{"compound": "ordered Ga₀.₄Al₀.₆N", "space_group": "#44", "lab value": "Ga0.4Al0.6N (alloy, P63mc): band gap = 5.0 eV (film, 10 K, band-edge photoluminescence peak)", "method": "PBEsol", "calculated electronic band gap [eV]": 3.01}
{"compound": "Al16 Ga8 In7 Mo1 O48", "space_group": "#5", "method": "r2SCAN", "V/N [Å3/atom]": 11.6}
{"compound": "InSb2Se4Br", "space_group": "C2/m", "system": "on the r2SCAN+rVV10 structure", "lab value": "band gap = 1.35 eV (UV-vis diffuse reflectance)", "method": "PBEsol-1/2", "calculated minimum direct band gap [eV]": 1.91}
{"compound": "As1 Ba1 Ge1 Rh2", "space_group": "#42", "method": "HSE06", "calculated electronic band gap [eV]": 0.00}
{"compound": "barium tetragermanate-type BaSi₄O₉", "space_group": "#150", "system": "La substituting for Ba (La_Ba)", "method": "r2SCAN with HSE06 band edges", "remark": "further charges may be stable", "no. of unpaired electrons for defect charge +1": 0.00, "no. of unpaired electrons for defect charge 0": 1}
{"compound": "Co6 Fe1", "space_group": "#12", "method": "r2SCAN", "remark": "metallic, and in good metals electrons carry most of the heat", "ratio of bulk to shear moduli (K/G)": 1.87, "vl [km s⁻¹]": 6.32, "vt [km s⁻¹]": 3.54, "average acoustic velocity [km s⁻¹]": 3.94, "Debye temperature θD [K]": 526, "glass limit of κ_lat [W/(m K)]": 1.5}
{"compound": "ThCr2Si2-type SmIr₂Si₂", "system": "isolated Sb solute atom", "method": "r2SCAN", "remark": "it replaces Si", "solution energy referenced to the solute chemical potential at saturation [eV]": 1.21, "misfit volume ΔV [Å³ per solute atom]": 9.2}
{"compound": "amorphous Sn10Si5S85", "method": "r2SCAN+rVV10", "remark": "a learned potential made the glass", "isochoric specific heat capacity from harmonic phonons at 500 K [J g⁻¹ K⁻¹]": 0.584, "isochoric specific heat capacity from harmonic phonons at 600 K [J g⁻¹ K⁻¹]": 0.593}
{"compound": "TaRhSi", "space_group": "Pnma", "method": "HSE06 with spin–orbit coupling", "intrinsic electrical conductivity in the c direction divided by the relaxation time at 300 K [×10¹⁸ per Ω m s]": 49, "intrinsic electrical conductivity in the c direction divided by the relaxation time at 600 K [×10¹⁸ per Ω m s]": 48, "intrinsic electrical conductivity in the c direction divided by the relaxation time at 900 K [×10¹⁸ per Ω m s]": 48}
{"compound": "BaB2PbO6", "space_group": "R-3", "system": "+2% biaxial strain in the (10-10) plane", "method": "PBEsol", "remark": "without LO-TO splitting", "top zone-centre optical mode [cm⁻¹]": 1192}
{"compound": "PbBiO2Cl", "space_group": "Cmcm", "lab value": "optical gap = 2.45 eV (at an unstated temperature, by diffuse reflectance, on a powder)", "method": "PBE0", "calculated minimum direct band gap [eV]": 3.84}
{"compound": "(101̄4) Ag1 F6 Ru1 surface", "space_group": "#148", "system": "outermost layer F, subsurface F, from the bulk band edges", "method": "r2SCAN", "E_vac − E_CBM [eV]": 6.82}
{"compound": "Hf1 N4 Zn4", "space_group": "#55", "system": "NM calculation", "method": "r2SCAN", "density [g cm⁻³]": 7.75, "atomization energy per atom [eV atom⁻¹]": 3.95}
{"compound": "As2 Ba3 H3 Sb1 Zn3", "space_group": "#146", "method": "PBEsol", "elastic stiffness constant C13 [GPa]": 27.40, "elastic stiffness constant C33 [GPa]": 65.06, "elastic stiffness constant C44 [GPa]": 39.96, "Hill-averaged Poisson ratio": 0.212, "polycrystalline longitudinal sound velocity [km s⁻¹]": 4.082, "S-wave velocity of the polycrystalline material [km s⁻¹]": 2.467}
{"compound": "SrSmCuTe3", "space_group": "Cmcm", "method": "r2SCAN+rVV10", "remark": "4f levels left out", "calculated minimum direct band gap [eV]": 1.05, "calculated Eg (with SOC) [eV]": 0.56, "calculated min. direct gap (incl. SOC) [eV]": 0.88}
{"compound": "O2 Rb1 Sm1", "space_group": "#166", "method": "r2SCAN", "main component Vzz of the EFG tensor at Rb [×10²¹ V/m²]": -10.8, "EFG asymmetry parameter η at the Rb site": 0.00, "abs(CQ) for Rb [MHz]": 35.0, "highest ν_NQR(Rb) [MHz]": 17.5, "main component Vzz of the EFG tensor at O [×10²¹ V/m²]": 0.44, "EFG asymmetry parameter η at the O site": 0.00}